tetragonal Rb2KNiF6 in I4/mmm / r2SCAN+U / V_zz at the Rb nucleus -0.89 ×10²¹ V/m² / asymmetry parameter η of the Rb EFG tensor 0.00 / unsigned quadrupole coupling constant (QCC) of Rb 2.86 MHz / highest Rb NQR frequency 1.43 MHz / V_zz at the K nucleus 1.06 ×10²¹ V/m² / asymmetry parameter η of the K EFG tensor 0.00
Cd(0001) on SiO2(001) (α-cristobalite structure) / r2SCAN+rVV10 with HSE06 band edges / n-type barrier height 3.66 eV
cubic Cs2AgPmCl6 in Fm-3m / r2SCAN+rVV10 shifted to the HSE06 gap / direct optical absorption onset E_onset at 10 μm⁻¹ 5.98 eV / coefficient of direct absorption for 589 nm light 0.00 per μm / ideal PCE at 0.5 μm absorber thickness (direct transitions only) 0.0 %
Se0.63Si0.29Ge0.08 glass / r2SCAN with HSE06's shift (remark: a learned potential made the glass) / refractive index (1550 nm) 2.217
orthorhombic Ba2ZnS3 in Pnma, +1.6% biaxial strain parallel to (001) / hybrid DFT (HSE06) / mean atomic volume 27 Å3/atom [measured: unstrained Ba2ZnS3 (Pnma): volume 26.74 Å³/atom (diffraction)]
monoclinic C7H9N in C2/c / r2SCAN+rVV10 shifted to the HSE06 gap / zero-frequency electronic refractive index 1.72 / ion-clamped dielectric constant 2.97 / refractive index at a wavelength of 589 nm 1.76 / birefringence in the long-wavelength limit 0.336 / Δn at 589 nm 0.377 / V_d 27
CsCuAuBr6 in P1 / r2SCAN+rVV10 / conduction-band effective mass at 18° from [011] 10 m₀ / m_e* at 18° from the (100) plane normal 17 m₀ / conduction-band effective mass at 13° from [01−1] 27 m₀
monoclinic Mg17Zn5Ga2Se24 in Pm / HSEsol / calculated band-gap energy 1.0 eV
monoclinic RhGeSb in P2_1/c / DFT (r2SCAN) / density of states at the Fermi energy 0.47 per eV per atom
orthorhombic NiTiVS4 in Imma / r2SCAN+SOC / net spin magnetization 0.10 T
CaAl2O4 in P21/m / hybrid DFT (HSE06) / calculated band-gap energy 6.9 eV
triclinic FeMoO4 in P-1 / r2SCAN+U / elastic shear modulus 99 GPa / Young modulus 257 GPa